Simulation summary

compound  symmetry  system  theory  result  expt.
AcZnAsO  P4/nmm  -  r²SCAN, harmonic  ratio of the lowest phonon gap's upper edge to its lower (1 if there is no gap) by r2SCAN 1.16; zero-point energy by r2SCAN 34.2 meV per atom; vibrational entropy at 298 K by r2SCAN 136.0 J/(mol K)  -
CoIrPt14 intermetallic  #38  -  DFT (r2SCAN)  energy above hull 63 meV/atom; cohesive energy 5.69 eV/atom; states at Fermi level 1.39 per eV per atom; unenhanced Sommerfeld coefficient 52.5 mJ/(mol K²); density 20.5 g/cm³; formation energy with spin-orbit coupling 0.022 eV/atom  -
hexagonal K2SiF6  P63mc  -  DFT (r2SCAN)  vibrational entropy (50 K) 25.2 J/(mol K); vibrational entropy (100 K) 73.8 J/(mol K); vibrational entropy (200 K) 157.5 J/(mol K); vibrational entropy (298 K) 222.3 J/(mol K); vibrational entropy (600 K) 360.0 J/(mol K); vibrational entropy (1000 K) 469.8 J/(mol K)  K2SiF6 (Fm-3m): standard entropy 225.9 J/(mol K) (298 K)
cobalt nickel nitride Co4Ni4N  #139  +1.2% uniaxial strain parallel to [001]  PBEsol+DMFT  electronic heat capacity coefficient γ 138.42 mJ/(mol K²)  -
barium scandium sulfide Ba3Sc2S6  #139  -  r²SCAN+rVV10  vibrational entropy (50 K) 51 J/(mol K); vibrational entropy (100 K) 141 J/(mol K); vibrational entropy (200 K) 283 J/(mol K); vibrational entropy (298 K) 381 J/(mol K); vibrational entropy (600 K) 564 J/(mol K); vibrational entropy (1000 K) 703 J/(mol K)  -
chromium fluoride Cr2F5  #15  -  r²SCAN+U  vibrational entropy (50 K) 11.9 J/(mol K); vibrational entropy (100 K) 43.4 J/(mol K); vibrational entropy (200 K) 107.1 J/(mol K); vibrational entropy (298 K) 159.6 J/(mol K); vibrational entropy (600 K) 268.1 J/(mol K); vibrational entropy (1000 K) 354.2 J/(mol K)  -
fluorite-type PtAl2  -  -  DFT (r2SCAN)  energy above hull 0.0 meV/atom; cohesive energy 5.25 eV/atom; states at Fermi level 0.38 per eV per atom; unenhanced Sommerfeld coefficient 2.70 mJ/(mol K²); density 8.04 g/cm³; formation energy with spin-orbit coupling -0.962 eV/atom  density 7.963 g/cm³ (X-ray), formation enthalpy -252 kJ/mol, or -0.8706 eV/atom (quoted from the de Boer and Pretorius compilations)
gold aluminum silicide AuAl5Si4  #25  -  PET-MAD, harmonic, at constant volume, on a structure that the potential relaxed and DFT didn't  harmonic heat capacity at 298 K by a learned potential 216 J/(mol K)  -